Simulation summary

r2SCAN gives MoMnFe2 (F-43m) a calculated band-gap energy of 0.00 eV.
PBEsol gives NaCaCdSb (F-43m) (on the lattice of NaCaCdBi) a calculated band-gap energy of 0.24 eV.
HSE06 gives BaZn2Bi2 (I4/mmm) a calculated band-gap energy of 0.00 eV.
r2SCAN predicts that YNi2Ir3 (P6/mmm) has a calculated band-gap energy of 0.00 eV.
HSE06 gives K2SrGeCl6 (R3) a calculated band-gap energy of 4.93 eV.
HSE06 predicts that K3Bi3ZrS8 (R-3m) has a calculated band-gap energy of 2.52 eV.
r²SCAN+rVV10 predicts that ScInS2 (R-3m) has a calculated band-gap energy of 0.58 eV.
HSE06 gives HfNbN2 (Pbcm) a calculated band-gap energy of 0.00 eV.
evGW@r²SCAN predicts that In3GaAl2N6 (P3m1) has a calculated band-gap energy of 1.73 eV.
r²SCAN-L predicts that Sc2TeS (P4/mmm) has a calculated band-gap energy of 0.00 eV.
HSE06 gives Pb3O4 (P42/mbc) a calculated band-gap energy of 2.20 eV. As measured, it has a band gap of 2.14 eV (red lead).
HSE06 gives BaSrCuTe3 (Cmcm) a calculated band-gap energy of 0.00 eV.
HSE06 gives LaScO2Se (Cmcm) (+3.6% uniaxial strain along [100], other dimensions held) a calculated band-gap energy of 2.97 eV.
HSE06 predicts that Be2(BO3)(OH) (Pbca) has a calculated band-gap energy of 7.78 eV.
PBEsol gives a (11-20) slab of PdCu (R-3m) (9.4 Å film) a calculated band-gap energy of 0.00 eV. In experiments on bulk PdCu (Pm-3m), the band gap is 0 eV (metallic, no gap).
r2SCAN predicts that HoRu3B2 (P6/mmm) (remark: 4f levels left out) has a calculated band-gap energy of 0.00 eV.
PBEsol0 gives Mg2Cd3S3Se2 (Imm2) (-1% uniaxial strain along [001]) a calculated band-gap energy of 2.92 eV.
HISS gives Co2ZrSi2 (I4/mmm) a calculated band-gap energy of 0.00 eV.
HSE06 predicts that RhCu (Pmmn) has a calculated band-gap energy of 0.00 eV.
PBEsol predicts that vacancy-ordered double perovskite cesium hexaiodoplatinate has a calculated band-gap energy of 0.36 eV. Measurements on Cs2PtI6 (Fm-3m) find an optical gap of 1.3 eV (powder, UV-vis-NIR with integrating sphere).
HSE06 gives a substitutionally disordered alloy of Ba0.1Ca0.9WO4 (I41/a) a calculated band-gap energy of 5.75 eV.
HSE06 predicts that BiMnSbO6 (P42nm) has a calculated band-gap energy of 0.00 eV.
HSE06 gives Sr2As2S5 (Pca21) a calculated band-gap energy of 2.02 eV.
HSE06 gives CsNaPtH6 (P312) a calculated band-gap energy of 5.07 eV.